{"compound": "Mg2ZnTe3", "space_group": "Cc, #9", "method": "AMSET without the carriers' screening of phonons (r²SCAN's bands fitted to HSE06's, with spin-orbit coupling)", "POP share of the total electron scattering rate at room temperature (pure crystal) [%]": 97, "thermoelectric power factor (PF) anisotropy ratio, best/worst axis, with electron doping optimised for the best axis (AMSET, T = 300 K)": 1.1, "AMSET power factor at room temperature and optimal electron doping along the most favourable axis [μW/(cm K²)]": 3.0, "σ (AMSET, ne = 10¹⁹ cm⁻³, T = 300 K) [S/cm]": 229, "electron mobility at n = 10¹⁹ cm⁻³ and 300 K (AMSET) [cm²/(V s)]": 143}
{"compound": "Cs2NaRuOF5", "space_group": "I4mm, #107", "method": "DFT-r2SCAN", "E_above_hull [meV per atom]": 5, "crystal binding energy relative to isolated atoms [eV atom⁻¹]": 4.11, "volumetric mass density [g/cm^3]": 4.94}
{"compound": "Ba2PbB6O12", "space_group": "R-3c, #167", "system": "T/K = 300", "method": "DFT-r2SCAN", "3rd-order/2nd-order force ratio in percent for thermal displacements with classical statistics": 13}
{"compound": "Ba2HfS4", "space_group": "I4/mmm, #139", "method": "r²SCAN with spin–orbit coupling", "remark": "The undoped crystal's own electrons and holes change the coefficient by 10 μV/K or more up to 10¹⁸ per cm³ at 900 K, and the second set's often at heavier doping and lower temperature too. Those values hang on the gap, and on giving electrons and holes the same relaxation time. r2SCAN usually makes a gap too narrow. HSE06 gives these bands a gap of 1.62 eV", "intrinsic Seebeck coefficient along the a axis at 600 K [μV/K]": -864, "intrinsic Seebeck coefficient along the a axis at 900 K [μV/K]": -590, "intrinsic Scc(600 K) [μV/K]": 1246, "intrinsic Scc(900 K) [μV/K]": 928}
{"compound": "MgYGaGe2", "space_group": "P3m1", "method": "DFT-PBEsol", "(ρλ)_c [10⁻¹⁶ Ω m²]": 52.48, "Poisson's ratio (Voigt–Reuss–Hill average)": 0.244, "longitudinal wave speed cL in a polycrystal [km/s]": 4.909, "polycrystalline transverse sound velocity [km/s]": 2.856, "Debye temperature (elastic) [K]": 340.5}
{"compound": "Ra2PI", "space_group": "R-3m", "method": "r²SCAN+rVV10", "Vzz(Ra) [×10²¹ V/m²]": 8.06, "EFG asymmetry (Ra)": 0.00, "Vzz(P) [×10²¹ V/m²]": 1.00, "EFG asymmetry (P)": 0.00, "Vzz(I) [×10²¹ V/m²]": 1.69, "EFG asymmetry (I)": 0.00}
{"compound": "Cs3Ag2PuBr9", "space_group": "P-3m1, #164", "method": "r²SCAN+U", "plasma energy [eV]": 0.76, "Fermi velocity vF (rms) [×10⁵ m/s]": 1.63, "figure of merit ρ0λ [×10⁻¹⁶ Ω m²]": 151, "minimum plasma energy ħω_p [eV]": 0.65, "ωp,max [eV]": 0.81, "resistivity–mean free path product along the best axis [×10⁻¹⁶ Ω m²]": 137}
{"compound": "CeRu3B2", "space_group": "P6/mmm, #191", "system": "(10-11) surface plane", "method": "DFT-r2SCAN", "workfunction [eV]": 3.87}
{"compound": "LiHgSBr", "space_group": "Pmma", "method": "r²SCAN+rVV10", "mercury 5d occupation number per atom": 9.9, "normalized first moment of the occupied Hg 5d projected density of states about the VBM [eV]": -5.62, "sulfur 3p occupation number per atom": 4.9, "normalized first moment of the occupied S 3p projected density of states about the VBM [eV]": -1.63, "bromine 4p occupation number per atom": 5.8, "normalized first moment of the occupied Br 4p projected density of states about the VBM [eV]": -1.08}
{"compound": "CaMg5Ga2", "space_group": "Immm, #71", "method": "DFT-r2SCAN", "DOS at the Fermi level [per eV per atom]": 0.35}
{"compound": "Na2CuAuF8", "space_group": "P-1, #2", "method": "DFT-r2SCAN", "CBM effective mass [m_0]": 9.30}
{"compound": "Mn2CoPo3", "space_group": "P6_3/mcm, #193", "method": "DFT-r2SCAN", "modulus of rigidity (G) [GPa]": 19, "Young's modulus of elasticity [GPa]": 52}
{"compound": "CaMnGeO4", "space_group": "Pnma", "method": "DFT-HSE06", "electronic part of the relative permittivity (εel)": 3.12, "index of refraction": 1.77, "birefringence Δn": 0.094, "reflectivity below the band gap": 0.077, "electronic polarisability [Å³ per formula unit]": 9.33}
{"compound": "KSO3Cl", "space_group": "Pnma", "method": "r²SCAN shifted to the HSE06 gap", "na(589 nm)": 1.66, "RI at 589 nm (along b)": 1.58, "refractive index n in the crystallographic c direction at λ = 589 nm": 1.63}
{"compound": "NaCuTiSe3", "space_group": "P2_1/m, #11", "method": "DFT-HSE06", "calculated bandgap energy [eV]": 0.65}
{"compound": "Ti3Ni2Au3", "space_group": "P-62m, #189", "method": "DFT-r2SCAN", "bare conduction-electron plasma energy Ep [eV]": 3.10, "lowest unscreened intraband plasma energy over electric-field directions [eV]": 1.92, "lowest plasmon energy [eV]": 11.32, "opaque-surface solar absorptance α_sol [%]": 42, "luminous transmittance of a 10 nm thick film [%]": 18, "bandwidth of hyperbolic dispersion [eV]": 0.00}
{"compound": "alpha-TeO2", "space_group": "P41212", "system": "-3% biaxial strain in the (110) plane, other dimensions held", "experiment": "TeO2 (P41212): highest zone-centre phonon = 786 cm⁻¹ (at 85 K, by Raman scattering, on a single crystal)", "method": "DFT-r2SCAN", "remark": "without LO-TO splitting", "highest optical phonon frequency at Γ [cm-1]": 778}
{"compound": "Na2GaAlSe4", "space_group": "I-4", "method": "r²SCAN+rVV10", "enthalpy of formation [eV atom⁻¹]": -1.10}
{"compound": "W2RuNi", "space_group": "Pmm2, #25", "method": "DFT-HSE06", "K0 [GPa]": 312}
{"compound": "AgAlGe2O6", "space_group": "C2/c, #15", "system": "vacant O site, Wyckoff site 8f, x = 0.12, y = 0.11, z = 0.69, chemical potentials fixed by the decomposition phases", "method": "r²SCAN with HSE06 band edges", "remark": "further charges may be stable", "energy of defect formation with the Fermi level at the gap centre [eV]": 2.86}
{"compound": "Ba2Mg12Zn7", "space_group": "P-6", "method": "DFT-r2SCAN", "distance between the nearest magnesium and zinc atoms [angstrom]": 2.69, "distance between the nearest barium and zinc atoms [angstrom]": 3.50}
{"compound": "K3PbSe3", "space_group": "C2/m, #12", "method": "DFT-PBEsol", "CBM effective mass [m_0]": 0.39}
{"compound": "MnCr2NbO8", "space_group": "Cmmm", "method": "r²SCAN+U", "elastic constant C11 [GPa]": 492, "elastic constant C12 [GPa]": 15.7, "elastic constant C13 [GPa]": 145, "elastic constant C22 [GPa]": 436, "elastic constant C23 [GPa]": 160, "elastic constant C33 [GPa]": 478}
{"compound": "Yb3O4Br", "space_group": "Cmcm, #63", "method": "DFT-r2SCAN", "electron DOS effective mass [m_0]": 7.7, "CB effective density of states at room temperature [cm⁻³]": 5.4e+20, "energy distance to the next-lowest conduction band with the same spin orientation [eV]": 0.00, "separation between the spin-up and spin-down conduction band minima [eV]": 3.74, "hole effective mass mh* [m_0]": 4.3, "density of states effective mass of holes [m_0]": 3.7}